First-principles data

1. B2 VRu, La_V center, 1 out of 16: MACE-MPA-0 (machine-learned potential) substitutional energy 2.15 eV
2. EuTa2O6 [#123]: r2SCAN meta-GGA oxygen 2p occupation number per atom 4.9, centre of gravity of the occupied O 2p states with respect to the Fermi energy -5.56 eV
3. strontium yttrium niobate [#12]: r2SCAN meta-GGA energy above the hull (EAH) 8 meV atom⁻¹, cohesive energy per atom 6.50 eV/atom, crystal density 5.32 g cm⁻³
4. Ca5Zr2Sb4 [#115]: r2SCAN meta-GGA cell volume per atom 29.9 Å³/atom
5. Sr2CaGa [#123]: r2SCAN meta-GGA mean net atomic charge of Sr from Bader analysis 1.13 e, mean net atomic charge of Ca from Bader analysis -0.35 e, mean net atomic charge of Ga from Bader analysis -1.91 e
6. Rb4GeSiSe6 [#8]: r²SCAN+rVV10 electron effective mass along b 0.78 mₑ, electron effective mass at 20° from [101] 0.88 mₑ, electron effective mass at 2° from [10−1] 3.5 mₑ
7. Cs4CdNi3F12 [R-3m]: r²SCAN+U shear elastic modulus 24.8 GPa, modulus of elasticity 64.4 GPa, lateral contraction ratio ν 0.30, crystal density 5.21 g cm⁻³, K 53.8 GPa, AU 0.07
8. BaAuSn3 [#107]: PBEsol+SOC electrical resistivity at 300 K 20.0 micro-ohm cm
9. Cs6TeSO8F2 [#216], (111)-plane biaxial strain: +3%: DFT (PBEsol) (remark: doubtful) mh* (harmonic average over directions) 3.941 mₑ
10. In0.875Al0.125Sb/In0.25Ga0.75As0.1875Sb0.8125 on In0.4375Ga0.5625Sb(001): HSE06+SOC (remark: a layer has next to no gap) conduction band step from In0.875Al0.125Sb to In0.25Ga0.75As0.1875Sb0.8125 -0.368 eV, valence band step from In0.25Ga0.75As0.1875Sb0.8125 to In0.875Al0.125Sb 0.026 eV, calculated bandgap of In0.875Al0.125Sb 0.356 eV, calculated bandgap of In0.25Ga0.75As0.1875Sb0.8125 0.013 eV
11. Cs2KCo(CN)6 [P21/c]: HSE06 hybrid DFT calculated band gap Eg 6.92 eV
12. Tl2B2Se7 [#15]: r²SCAN+rVV10 energy above the hull (EAH) 0.0 meV atom⁻¹, cohesive energy per atom 3.56 eV/atom, crystal density 5.82 g cm⁻³, formation energy with SOC -0.243 eV/atom
13. ZrPdGe [#187]: SCAN DOS within ~0.2 eV of EF 0.381 states/eV per atom, Fermi velocity averaged over the Fermi surface 5.260 10⁵ m/s
14. HgPu2Br6 [C2/m]: r²SCAN+rVV10 shifted to the HSE06 gap index of refraction for 589 nm light polarized perpendicular to the bc-plane 2.03, refractive index nc at 589 nm 2.08, nb(589 nm) 2.22
15. BaAu2SnS4 [I222]: DFT (PBEsol) (remark: without LO-TO splitting) highest phonon wavenumber at q = 0 (without LO–TO splitting) 333 cm^-1
16. Nb2S [C2/m]: r2SCAN meta-GGA root-mean-square band velocity at EF 2.92 10⁵ m/s, plasma frequency along the a axis 2.77 eV, plasma frequency ωp along b 2.67 eV, c-axis plasma frequency 2.45 eV
17. TaMoCo10 [R-3]: PBEsol+DMFT largest paramagnetic-state d-shell local moment at long times 0.421 Bohr magnetons, instantaneous d-shell moment (maximum over sites) 1.761 Bohr magnetons, ratio of the quasiparticle effective mass to the band mass 1.644
18. SrMnZnP [#129]: HISS DOS within ~0.2 eV of EF 0.324 states/eV per atom, spin polarization near the Fermi level -39.56 %, largest local magnetic moment (spin contribution) 4.418 Bohr magnetons
19. M'-gadolinium tantalate, sheared by +4.5% between the [010] and [100] axes: PBEsol+SOC magnetic moment per atom 1.16 μB/atom [experiment: unstrained GdTaO4 (C2/c): saturation moment per atom = 1.147 μB (powder, saturating magnetisation at 2 K and 9 T)]
20. Sr7Sn(BO3)6 [#148]: r2SCAN meta-GGA average on-site IFC (Sr) 115 N/m, average on-site IFC (Sn) 451 N/m, average on-site IFC (B) 618 N/m, average on-site IFC (O) 303 N/m
21. BeSiAsP [#9], v_Si center, defect formation energy minimized over growth conditions: r²SCAN with HSE06 band edges (remark: further charges may be stable) energy of formation for net charge +2 with the electron chemical potential at the VBM 1.72 eV, energy of formation for net charge +1 with the electron chemical potential at the VBM 1.94 eV, energy of formation for net charge 0 with the electron chemical potential at the VBM 2.61 eV, energy of formation for net charge -1 with the electron chemical potential at the VBM 4.47 eV, energy of formation for net charge -2 with the electron chemical potential at the VBM 5.79 eV, energy of formation for net charge -3 with the electron chemical potential at the VBM 7.58 eV
22. Nb3Sb2Te5 [#217]: HSE06 hybrid DFT calculated minimum direct band gap 1.50 eV
23. RbMgScCl6 [#163]: r²SCAN+rVV10 shifted to the HSE06 gap RI (long-wavelength limit) 1.65, high-frequency dielectric constant 2.73, real refractive index (589 nm) 1.68, long-wavelength refractive-index anisotropy 0.010, refractive-index anisotropy at 589 nm 0.011, Abbe's number 38
24. W2Fe3Ir4 [#12]: r2SCAN meta-GGA average Bader volume of W 13.3 Å³, average Bader volume of Fe 10.2 Å³, average Bader volume of Ir 16.9 Å³